Computed values

r2SCAN with spin–orbit coupling gives electron carriers in CdSb$_{2}$ (I4$_{1}$22) (remark: The undoped crystal's own electrons and holes change the coefficient by 10 μV/K or more up to 10¹⁸ per cm³ at 300 K, up to 10¹⁹ at 600 K and up to 10¹⁹ at 900 K, and the second set's often at heavier doping and lower temperature too. Those values hang on the gap, and on giving electrons and holes the same relaxation time. r2SCAN usually makes a gap too narrow. HSE06 gives these bands a gap of 0.34 eV) a maximum S²σ/τ at 300 K of 2.6 ×10¹⁰ W/(m K² s), a maximum S²σ/τ at 600 K of 9.1 ×10¹⁰ W/(m K² s) and a maximum S²σ/τ at 900 K of 19 ×10¹⁰ W/(m K² s). r2SCAN meta-GGA gives Re$_{3}$Tc (P6$_{3}$/mmc) a ħω_p of 7.23 eV, an RMS Fermi velocity of 6.16 ×10⁵ m/s, a figure of merit ρ$_{0λ}$ of 6.17 ×10⁻¹⁶ Ω m², a smallest intraband plasma frequency of 6.86 eV, a Drude plasma energy (maximum over directions) of 7.91 eV and a ρ × λ (best axis) of 5.23 ×10⁻¹⁶ Ω m². r2SCAN meta-GGA predicts that Ni$_{3}$As (Cmcm) has a spectral width of the hyperbolic regime of 0.00 eV and a mean imaginary dielectric constant ε₂ due to interband transitions at wavelengths of 800 to 2500 nm of 50. r2SCAN+rVV10 gives the (011) surface of C8H7CoN3O2S2 (P-1) (ending in S over C, from the bulk band edges) a surface electron affinity (EA) of 4.37 eV. r2SCAN with HSE06 band edges predicts that a Vac$_{Ba}$ center in barium zirconium oxide (R$\bar{3}$c) (in the growth limit that most favours this defect) has a defect formation energy ΔH$_{D}$,q (q = +2, E$_{F}$ = E$_{V}$) of 3.28 eV, a defect formation energy ΔH$_{D}$,q (q = -1, E$_{F}$ = E$_{V}$) of 4.42 eV and a defect formation energy ΔH$_{D}$,q (q = -2, E$_{F}$ = E$_{V}$) of 5.06 eV. r2SCAN+U predicts that K$_{3}$Cr(OH)$_{6}$ (R$\bar{3}$c) has an elastic constant C$_{11}$ of 61.1 GPa, an elastic constant C$_{12}$ of 27.1 GPa, an elastic constant C$_{13}$ of 16.1 GPa, an elastic constant C$_{33}$ of 51.3 GPa, an elastic constant C$_{44}$ of 14.3 GPa and an elastic constant C$_{14}$ of -3.4 GPa. r2SCAN meta-GGA predicts that Ni$_{5}$B$_{3}$ (I4/mcm) (remark: metallic, and in good metals electrons carry most of the heat) has a Pugh's ratio B/G of 2.77, a speed of longitudinal sound waves of 7.07 km s⁻¹, a S-wave velocity V$_{S}$ of 3.49 km s⁻¹, a Debye sound velocity v$_{D}$ of 3.92 km s⁻¹, a characteristic Debye temperature Θ of 573 K and a κ$_{min}$ of 1.9 W/(m K). r2SCAN meta-GGA gives perovskite potassium zinc trifluoride (Pm$\bar{3}$m) an average volume per atom of 13.2 Å^3/atom. Experiment gives it a volume of 13.29 Å³/atom (diffraction). r2SCAN meta-GGA predicts that CaMnRuAs$_{2}$ (I$\bar{4}$m2) has a magnitude of the Mn quadrupole coupling constant of 25.3 MHz, a position of the highest-frequency peak in the manganese NQR spectrum of 7.18 MHz, a V$_{zz}$ at the Ru nucleus of 3.72 ×10²¹ V/m², an EFG asymmetry (Ru) of 0.01, a magnitude of the Ru quadrupole coupling constant of 41.4 MHz and a position of the highest-frequency peak in the ruthenium NQR spectrum of 12.4 MHz. r2SCAN meta-GGA gives LaMnCuGe2 (I-4m2) (remark: metallic, and in good metals electrons carry most of the heat) a Pugh's ratio B/G of 1.58, a speed of longitudinal sound waves of 4.89 km s⁻¹, a S-wave velocity V$_{S}$ of 2.86 km s⁻¹, a Debye sound velocity v$_{D}$ of 3.17 km s⁻¹, a characteristic Debye temperature Θ of 355 K and a κ$_{min}$ of 0.83 W/(m K). r2SCAN meta-GGA gives SrCu$_{2}$O$_{2}$ (I4$_{1}$/amd) (calculated at 300 K) a percentage ratio of third-order to harmonic forces under classical thermal sampling of 24, a 4ph percentage of the scattering rate of heat-carrying modes of 19 and a wave-like tunneling share of κ$_{L}$ in percent of 13. r2SCAN+rVV10 predicts that amorphous Si50Al37Mg13 oxide (remark: a learned potential made the glass; this method failed its lab check; its conductivities tend to be low) has an Allen-Feldman thermal conductivity at 300 K of 1.04 W/(m K) and a heat diffusivity at 300 K of 0.519 mm²/s. r2SCAN with spin–orbit coupling predicts that electron carriers in Rb$_{2}$SiAs$_{2}$ (Ibam) has a S (600 K, doping 1e+18 cm⁻³) of -668 uV/K, a S (600 K, doping 1e+19 cm⁻³) of -470 uV/K, a S (600 K, doping 1e+20 cm⁻³) of -280 uV/K and a S (600 K, doping 1e+21 cm⁻³) of -122 uV/K. r2SCAN meta-GGA gives CdSn3Ta2O9 (Cm) a net magnetic moment μ of 0.00 μ_B/atom. PET-OMAD-S (machine-learned potential) gives AgAlGeO$_{4}$ (I$\bar{4}$) a Hill-averaged shear modulus G$_{H}$ of 24.29 GPa, a Hill-averaged Young's modulus of 65.83 GPa, an elastic stiffness c11 of 108.7 GPa, an elastic stiffness c12 of 56.30 GPa, an elastic stiffness c13 of 65.45 GPa and an elastic stiffness c33 of 89.80 GPa. r2SCAN+U+rVV10 predicts that Mn7Sb10O18Br8 (P-1) has a Néel temperature T$_{N}$ of 6.3 K, a mean-field ordering temperature of 24 K, a T$_{CW}$ of -21 K, a spin wave (SW) bandwidth W$_{SW}$ of 2.7 meV and a highest magnon speed of 0.92 km s⁻¹. r2SCAN meta-GGA gives Cu$_{2}$GeTeSe$_{2}$ (Imm2) a Cu 3d contribution to N(E$_{F}$) in states per eV per Cu atom of 0.026, a Ge 4s contribution to N(E$_{F}$) in states per eV per Ge atom of 0.009, a Ge 4p contribution to N(E$_{F}$) in states per eV per Ge atom of 0.005, a Te 5s contribution to N(E$_{F}$) in states per eV per Te atom of 0.002, a Te 5p contribution to N(E$_{F}$) in states per eV per Te atom of 0.021 and a Se 4p contribution to N(E$_{F}$) in states per eV per Se atom of 0.031. r2SCAN+U gives CoFe2PaO6 (Pc) an energy separation between the spin-up and spin-down valence band maxima of 0.87 eV and a spin splitting between the conduction band edges of 0.47 eV. r2SCAN meta-GGA gives TaNbC$_{2}$ (R3m) a magnitude of the Nb quadrupole coupling constant of 37.1 MHz and a position of the highest-frequency peak in the niobium NQR spectrum of 6.18 MHz. r2SCAN+rVV10 gives a-Al$_{0.7}$B$_{0.25}$Zr$_{0.05}$O$_{x}$ (remark: a learned potential made the glass) an electronic contribution to the dielectric constant of 2.82 and an ε$_{s}$ of 7.82. r2SCAN meta-GGA predicts that AgTiMoO6 (P1) has a Néel temperature T$_{N}$ of 88 K, a mean-field ordering temperature of 129 K, a T$_{CW}$ of -79 K, a spin wave (SW) bandwidth W$_{SW}$ of 95 meV, a highest magnon speed of 65 km s⁻¹ and a slowest magnon speed of 9.2 km s⁻¹. r2SCAN+U+rVV10 gives Fe(CF3SO3)2·6H2O (P-1) a magnitude of the S quadrupole coupling constant of 0.696 MHz and a position of the highest-frequency peak in the sulfur NQR spectrum of 0.363 MHz. HSE03 gives NbIrRhPt (Pmmm) a theoretical bandgap energy of 0.00 eV. HSE06 hybrid DFT gives a Li$_{Hf}$ center in amorphous hafnium-oxygen (33.3 at.% Hf and 66.7 at.% O) (remark: this method failed its lab check; a learned potential made the glass) a σ of ε(-1/-2) − E$_{VBM}$ over sites of 0.16 eV, a σ of ε(-2/-3) − E$_{VBM}$ over sites of 0.20 eV and a σ of ε(-1/-3) − E$_{VBM}$ over sites of 0.12 eV.